Computed values

LiCa<sub>2</sub>Pd<sub>2</sub> in #71 (compare: mixture) was studied in PBE, where its volume in PBE equals 21.91 Å³ per atom and its formation energy in PBE equals -0.612 eV per atom.
SrCoSi<sub>3</sub> in #107 (compare: mixture) was studied in PBE, where its volume in PBE equals 17.02 Å³ per atom and its formation energy in PBE equals -0.412 eV per atom.
Within PBE, PtO in #131 (compare: mixture) is found to have a volume in PBE of 13.24 Å³ per atom and a formation energy in PBE of -0.242 eV per atom. In the lab, it shows a volume of 12.34 Å³/atom (diffraction) and a formation enthalpy of -71.2 kJ/mol (298 K).
Within PBE, Fr<sub>2</sub>GeRnF<sub>6</sub> in #139 (compare: mixture) is found to have a volume in PBE of 26.30 Å³ per atom and a formation energy in PBE of -2.411 eV per atom.